DFT results

Calculations on PtCoY2B (P4/mmm) (+3% isotropic strain within the (110) plane) with MACE-MPA-0 (machine-learned potential) (remark: without LO-TO splitting) yield an ω_max(Γ) of 591 cm⁻¹. Calculations on CsCl-type CuPd with LDA (remark: without LO-TO splitting) yield an ω_max(Γ) of 230 cm⁻¹. With r2SCAN, we obtain for ZnBaO2 (P3_121) (remark: without LO-TO splitting) an ω_max(Γ) of 628 cm⁻¹. Measurements on ScN (Fm-3m) find a highest zone-centre phonon of 340.7 cm⁻¹ (film, spectroscopic ellipsometry). With r2SCAN, we obtain for rocksalt ScN (Fm-3m) (remark: without LO-TO splitting) an ω_max(Γ) of 297 cm⁻¹. Calculations on Be2Li3NaF8 (Ima2) with r2SCAN (remark: without LO-TO splitting) yield an ω_max(Γ) of 928 cm⁻¹. Calculations on Ni4Ca2B4ON (Cmmm) with PET-OMat-S (machine-learned potential) (remark: without LO-TO splitting) yield an ω_max(Γ) of 1257 cm⁻¹. Experimentally, TaS2 (2H, P63/mmc) has a highest zone-centre phonon of 404 cm⁻¹ (single crystal, 300 K, Raman spectroscopy). Calculations on TaS2 (R-3m) with HSE06+D3(BJ) (remark: without LO-TO splitting) yield an ω_max(Γ) of 404 cm⁻¹. With r2SCAN, we obtain for CsGdC2O6 (P-1) (remark: without LO-TO splitting) an ω_max(Γ) of 1595 cm⁻¹. Calculations on CdSrCs2Cl6 (Fm-3m) with r²SCAN+D4 (remark: without LO-TO splitting) yield an ω_max(Γ) of 288 cm⁻¹. Calculations on Sn6STe5 (P-3m1) (-4.5% isotropic strain within the (10-10) plane) with N12 (remark: without LO-TO splitting) yield an ω_max(Γ) of 192 cm⁻¹. With HSEsol, we obtain for MgCd2Zn2S5 (Imm2) (remark: without LO-TO splitting) an ω_max(Γ) of 396 cm⁻¹. Calculations on hcp Fe (P63/mmc) (+1.5% biaxial strain in the (11-20) plane, other dimensions held) with EAM (force field) (remark: without LO-TO splitting) yield an ω_max(Γ) of 172 cm⁻¹. With PBEsol, we obtain for Mg4STe3 (Cm) (-2% biaxial strain in the (001) plane) (remark: without LO-TO splitting) an ω_max(Γ) of 335 cm⁻¹. Calculations on V3O7P (R3m) with r²SCAN+U (remark: has imaginary modes; without LO-TO splitting) yield an ω_max(Γ) of 1091 cm⁻¹. With PET-OMAD-S (machine-learned potential), we obtain for CdPb4S5 (I4) (remark: without LO-TO splitting) an ω_max(Γ) of 220 cm⁻¹. Calculations on Ba3Rh2WO9 (P63/mmc) with r2SCAN (remark: without LO-TO splitting) yield an ω_max(Γ) of 832 cm⁻¹.